DFT results

- NbNiAuZn (P4mm): r2SCAN meta-GGA resistivity × MFP, worst axis 13.2 ×10⁻¹⁶ Ω m²
- rucklidgeite (PbBi2Te4): r²SCAN+rVV10 in-plane electron effective mass m*ab 0.15 m0, electron effective mass along the c axis 0.71 m0
- rhombohedral boron subphosphide (R-3m), at 600 K: r2SCAN meta-GGA cutoff frequency for 50% of the phonon heat transport 172 cm^-1, cutoff frequency for 90% of the phonon heat transport 389 cm^-1
- orthorhombic C2 Hf1 Si1 (Pmc2_1): r2SCAN meta-GGA (remark: doubtful) effective mass of electrons 0.76 m0
- tetragonal Ca2 Pd4 Sn3 Zn1 (P-4m2): r2SCAN meta-GGA bulk modulus B 84 GPa
- AuV2S4 (Imm2), (031) surface, ending in S over S and V, from the bulk band edges: r2SCAN meta-GGA surface ionization potential (IP) 5.84 eV
- rhombohedral ordered In0.5Ga0.5P0.25As0.75 (R3m): HSE06 hybrid DFT calculated smallest valence-to-conduction band gap at the same k-point 0.580 eV
- rhombohedral ordered Mg0.25Hg0.75S (R3m), -1% uniaxial strain along [1-100]: TM volume per atom 24.9 Å³/atom
- hexagonal Al9 Ba1 Ni2 (P6/mmm): r2SCAN meta-GGA width of the hyperbolic region 0.00 eV, interband ε2 averaged over 800–2500 nm 30
- MoMnIrGe (F-43m): SevenNet-l3i5 (machine-learned potential) min. optical phonon freq. at Γ (imag. as negative) 92.84 cm^-1
- monoclinic Au2 La3 Sn2 (C2/m): r2SCAN meta-GGA Drude plasma frequency 2.65 eV, r.m.s. Fermi speed 3.11 ×10⁵ m/s, product of electrical resistivity ρ and carrier mean free path λ 23.9 ×10⁻¹⁶ Ω m², ħω_p,min 2.14 eV, maximum plasma frequency 3.11 eV, ρλ product along the best axis 18.1 ×10⁻¹⁶ Ω m²
- W3Mo (P2/m): r2SCAN meta-GGA plasma frequency 7.6 eV, RMS Fermi speed 0.92 ×10⁶ m/s, N_↑(EF) + N_↓(EF) 0.41 per eV per atom, dimensionless electron–phonon coupling (EPC) strength λ 0.29, transport e-ph coupling strength (λtr) 0.28, energy below which phonons contribute 50% of the transport coupling constant λtr 21 meV
- Mg3NbO5 (P1): r2SCAN meta-GGA calculated minimum direct band gap 1.65 eV
- Rb2Li2SiO4 (P-1), Li on Si's site: r²SCAN with HSE06 band edges (remark: further charges may be stable) ZPL energy for hole capture by the -2 charge state 3.36 eV, lattice reorganization energy λ (h⁺ capture, initial q = -2) 2.33 eV, mean phonon energy Eph for capture of a hole by the -2 charge state 17 meV, S (Huang–Rhys, lower bound) for h⁺ capture at q = -2 138.7, classical hole capture barrier from the configuration coordinate diagram (initial charge -2) 0.11 eV, luminescence peak if a centre of charge -2 captures a hole radiatively 1.03 eV
- triclinic Be2 Cs1 F8 Ti1 (P-1): r²SCAN+U shortest Be–F distance 1.48 Å, shortest Ti–F distance 1.96 Å, shortest Cs–F distance 3.04 Å
- rhombohedral Eu1 La1 Te2 (R-3m): r²SCAN+rVV10 shortest Eu–Te distance 3.22 Å, shortest La–Te distance 3.24 Å
- rhombohedral lanthanum oxyfluoride: r²SCAN+U ΔSCF, scaled to measurement estimated lowest 4f→5d absorption energy of Ce³⁺ 3.45 eV
- layered monoclinic germanium diselenide, antisite Se on the Ge sublattice, site 4e at 0.16 0.5 0.3, in the growth that favours it most: r²SCAN+rVV10 with HSE06 band edges (remark: further charges may be stable) formation energy at the VBM for charge state +2 0.39 eV, formation energy at the VBM for charge state +1 0.95 eV, formation energy at the VBM for charge state 0 1.36 eV, formation energy at the VBM for charge state -1 3.20 eV, formation energy at the VBM for charge state -2 4.93 eV
- L10 FePt (P4/mmm): TPSS DOS within ~0.2 eV of EF 0.616 states/eV per atom, average electron speed at the Fermi level 5.459 10⁵ m/s, spin polarisation of the electronic states near the Fermi level -42.43 %, maximum spin magnetic moment on a single atom 3.059 μ_B [lab value: ordered moment 2.8 μB (for Fe, by neutron diffraction, on a bulk sample)]
- tetragonal Ba2 Ga1 Ge3 Pd4 (P-4m2): r2SCAN meta-GGA free-carrier plasma energy without interband screening 4.20 eV, minimum Drude plasma frequency over polarization directions 3.11 eV, lowest bulk plasmon energy 12.11 eV, −Re(ε)/Im(ε) at a wavelength of 633 nm 0.84, solar absorptance of an opaque sample 35 %, daylight transmission at 10 nm thickness 40 %
- rhombohedral Rb3 S8 Tb3 Zr1 (R-3m): r²SCAN+rVV10 E_f -2.11 eV per atom
- SiC, Ga migration by the interstitial mechanism, 4H, charge +3: RPA+ on HSE06's orbitals (remark: this method missed its lab check) migration energy within the (0 0 1) plane 1.62 eV
- tetragonal ordered Sr0.5Ca0.5MnO3 (I-42m): r²SCAN+U average Bader volume of Sr 14.1 Å3, average Bader volume of Ca 11.3 Å3, average Bader volume of Mn 6.5 Å3, average Bader volume of O 11.3 Å3
- Ca2YHfBi4 (P2/m): r²SCAN+rVV10 volume-normalised absorption cross-section of a small spherical particle in water over 400–700 nm 16 μm²/μm³, volume-normalised absorption cross-section of a small spherical particle in water over 700–1350 nm 6.6 μm²/μm³